Calculated properties

CsMnO$_4$ (space group No. 62), neutral O vacancy, Wyckoff position 8d at (0.08, 0.02, 0.82), in the O-rich limit
functional: DFT-r2SCAN
change in net magnetic moment: 0.0 μ_B

Eu4Bi2O (space group I4/mmm)
functional: r²SCAN+rVV10
V/N: 29 Å³ per atom

ScTaO$_4$ (space group No. 14)
functional: DFT-r2SCAN
Pugh's ratio B/G: 1.99
longitudinal sound velocity: 7.25 km/s
speed of sound (transverse waves): 3.98 km/s
Debye velocity: 4.44 km/s
Debye characteristic temperature: 579 K
amorphous limit of the lattice thermal conductivity: 1.6 W/(m·K)

Heusler Pd$_2$HfAl(100) surface, terminated by HfAl over 2 Pd
functional: DFT-r2SCAN
workfunction: 3.9 eV

L12 Fe3Pt (space group Pm-3m), +2.4% biaxial strain in the (110) plane
functional: DFT-PBEsol
V/N: 13 Å³ per atom
measured: unstrained Fe3Pt (Pm-3m): volume = 14.49 Å³/atom (diffraction)

Ca$_2$Cu$_3$Ga$_5$ (space group No. 72)
functional: DFT-r2SCAN
width of the hyperbolic region: 0.00 eV
average imaginary part of the interband relative permittivity (800–2500 nm): 32

V$_6$SiC$_4$ (space group No. 63)
functional: DFT-r2SCAN
V/N: 10 Å³ per atom

Mg3Y (space group Pm-3m)
functional: PET-OMAD-S (machine-learned potential)
shear modulus (VRH average): 21.64 GPa
Hill-averaged Young's modulus: 54.34 GPa
C11: 50.45 GPa
C12: 30.28 GPa
C44: 35.86 GPa
Poisson's ratio (Voigt–Reuss–Hill average): 0.255

Ba$_4$TiAs$_4$ (space group No. 218)
functional: r²SCAN+rVV10 shifted to the HSE06 gap
RI (long-wavelength limit): 2.92
high-frequency dielectric constant: 8.54
refractive index at a wavelength of 589 nm: 3.65
absorption threshold for vertical transitions at α = 1 μm⁻¹: 1.64 eV
calculated absorption onset energy minus bandgap: 0.02 eV
absorption threshold for vertical transitions at α = 10 μm⁻¹: 1.84 eV

P21/c La2Si2O7(001) on Pnma GeS(100)
functional: r²SCAN+rVV10
interfacial work of separation: 0.489 J m⁻²
minimum atom–atom distance between film and substrate: 1.94 Å
interface dipole potential: 0.390 eV

GeTa$_3$(PO$_4$)$_6$ (space group No. 146)
functional: r²SCAN shifted to the HSE06 gap
ordinary index n$_o$ at 589 nm (E ⊥ c): 1.71
real part of the refractive index for E ∥ c at 589 nm: 1.42

Mn$_3$NbZn$_8$ (space group No. 156), at a pressure of 10 GPa
functional: DFT-PBEsol
V/N: 13 Å³ per atom

Al$_7$BN$_8$ (space group No. 8), As at an interstitial site, at the defect's most favorable μ limit
functional: r²SCAN with HSE06 band edges
formation energy (charge -1, Fermi level at VBM): 9.49 eV
formation energy (charge -2, Fermi level at VBM): 13.88 eV

Sr3RuC4 (space group C2/m), (010) surface, 7.5 Å film
functional: PET-OMat-S (machine-learned potential)
surface energy: 0.8 J m⁻²

Cu$_2$CdSiTe$_2$S$_2$ (space group No. 42), Te vacancy, at the defect's most favorable μ limit
functional: r²SCAN with HSE06 band edges
remark: further charges may be stable
formation energy (charge 0, Fermi level at VBM): 1.35 eV

BSe (space group No. 166)
functional: r²SCAN+D4
V/N: 16 Å³ per atom